| formula | symmetry | system | functional | remark | result | observed |
|---|---|---|---|---|---|---|
| Ir₆ScZr | P4/mmm | - | r²SCAN | - | K_0 276 GPa | - |
| AgF₅Si | C2/c | at T = 300 K | r²SCAN | - | third- to second-order force ratio F_3/F_2 in percent at classical thermal displacements 15; percentage of the inverse lifetime of heat-carrying phonons due to four-phonon collisions 21; wave-like tunneling share of κ_L in percent 25 | - |
| BiHfIrO₆ | P3̄1c | - | r²SCAN | - | magnetic ordering temperature in the mean-field approximation 264 K; paramagnetic Curie–Weiss temperature 264 K; magnon bandwidth 99 meV | - |
| Cd₂SeTe | P3m1 | - | HSE | - | ion-clamped dielectric constant 6.53; refractive index 2.55; birefringence 0.028; R (below E_g) 0.191; α_e 19.5 Å³ per formula unit | - |
| Br₂Cs₅Sb₂ | Cmce | - | r²SCAN+rVV10 | - | magnetic moment per atom 0.00 μ_B/atom | - |
| AlInMgO₄ | Cm | neutral interstitial oxygen (Oᵢ), cell size N_atoms = 28 | MS0 | - | calculated largest eigenvalue gap in the neighborhood of the Fermi level 2.844 eV; calculated ε(lowest unoccupied) − ε(highest occupied) 2.844 eV | - |
| AsKZn | P6₃/mmc | - | r²SCAN + SOC | The undoped crystal's own electrons and holes change the coefficient by 10 μV/K or more up to 10¹⁸ per cm³ at 900 K, and the second set's often at heavier doping and lower temperature too. Those values hang on the gap, and on giving electrons and holes the same relaxation time. r2SCAN usually makes a gap too narrow. HSE06 gives these bands a gap of 1.15 eV | intrinsic a-axis thermopower at 600 K -372 μV K⁻¹; intrinsic a-axis thermopower at 900 K -255 μV K⁻¹; intrinsic Seebeck coefficient along the c axis at 600 K -721 μV K⁻¹; intrinsic Seebeck coefficient along the c axis at 900 K -536 μV K⁻¹ | - |
| rock-salt NbC | Fm-3m | dilute Ca solute on Nb's site | r²SCAN | - | solution enthalpy at the solid solubility limit 1.30 eV; ΔV 4.9 Å³ per solute atom | - |
| Ta2NbCN2 | P3m1 | - | optB88-vdW | - | near-Fermi-level density of states (DOS, window half-width ≈ 0.2 eV) 0.411 states/eV per atom | - |
| Nb₂Ru(101̄0) surface | P3̄m1 | film 11.7 angstroms in thickness | LDA | doubtful: it includes the strain energy of another functional's geometry | specific surface energy 2.91 J m⁻² | - |
| MAB phase AlB₂Mo₂ | - | - | r²SCAN | - | ΔE_f -0.48 eV atom⁻¹ | - |
| AlB₄Ta₃ | Pmmm | - | r²SCAN | - | total DOS at the Fermi energy calculated with SOC 0.43 per eV per atom; cohesive energy per atom with spin-orbit coupling (SOC) 7.00 eV atom⁻¹ | - |
| SmNi2Ge2 | I4/mmm | - | r²SCAN | - | shear modulus 56 GPa; E-modulus 145 GPa | - |
| antifluorite Mg2Ge | Fm-3m | - | r²SCAN | - | lattice contribution to the thermal conductivity along a at room temperature (Boltzmann transport, r2SCAN functional) 10.15 W m⁻¹ K⁻¹; κ_L along b at room temperature (r2SCAN, phonon BTE) 10.15 W m⁻¹ K⁻¹; κ_L along c at room temperature (r2SCAN-BTE) 10.15 W m⁻¹ K⁻¹; thermal-conductivity-weighted median phonon mean free path at room temperature from r2SCAN BTE calculations 14.6 nm; κ_L (avg., isotopically pure, 300 K, r2SCAN-BTE) 10.86 W m⁻¹ K⁻¹; four-phonon scattering fraction for heat-carrying modes at room temperature from the Boltzmann transport equation with r2SCAN 7.9 % | thermal conductivity = 0.1 W/(cm K) (298 K, modulated Angström method), thermal conductivity = 13 W/(m K) (298 K, undoped) |
| Sr2Ta2O7 | Cmc21 | (010) surface, ending in Sr over O, from the bulk band edges | HSE | - | E_vac − E_VBM 7.50 eV | - |
| ferberite (iron(II) tungstate) | P2/c | - | r²SCAN+U | Two compounds that might be among its lowest competing phases, W8O21 (from the Materials Project, space group Pbam, with 116 atoms in its primitive cell) and W25O73 (from the Materials Project, space group P2/c, with 196 atoms in its primitive cell), went uncalculated, so the energy above the hull may be too low | E_above_hull 0.0 meV per atom | - |
| Sr2RhIr3Ge4 | P-4m2 | - | r²SCAN | - | principal EFG component V_zz at the Sr site 1.68 ×10²¹ V/m²; (V_xx − V_yy)/V_zz at the Sr site 0.41; size of the Sr NMR quadrupolar coupling C_Q 12.4 MHz; highest-frequency Sr NQR line 2.04 MHz; (V_xx − V_yy)/V_zz at the Rh site 0.00 | - |
| MgMn₅Se₆ | C2/m | - | r²SCAN | - | mean force-constant self-term for Mg 61 N/m; mean force-constant self-term for Mn 55 N/m; mean force-constant self-term for Se 85 N/m | - |
| Co₃Ni₂Pt | - | slab model of the (001) surface, ~10 Å thick | HISS | doubtful: the run may have ended in a false, metastable or unconverged electronic or spin state | magnetic moment per atom 1.31 μ_B/atom | - |
| CuPdSbSe₃ | P2₁2₁2₁ | - | r²SCAN shifted to the HSE06 gap | - | refractive index at 589 nm for light polarized along a 3.68; b-axis refractive index at 589 nm 4.31; refractive index along the c axis at 589 nm 4.63 | - |
| SrLa2Re4O12 | Pm | - | r²SCANh | - | magnetic moment per atom 0.00 μ_B/atom | - |
| AlCl₅Cs₂ | P2₁/c | - | r²SCAN+rVV10 | - | ΔE_f -2.17 eV atom⁻¹ | - |
| B₂V₃ | P4/mbm | at T = 300 K | r²SCAN | - | median mean free path of heat-carrying phonons 270 nm; median speed of heat-carrying phonons 5.4 km/s; median relaxation time τ of the heat carriers 48 ps | - |
| bismuth(III) sulfide | Pnma | - | a fit to the RPA's screening (on r²SCAN's bands) | - | reciprocal screening length 1.26 Å⁻¹ | - |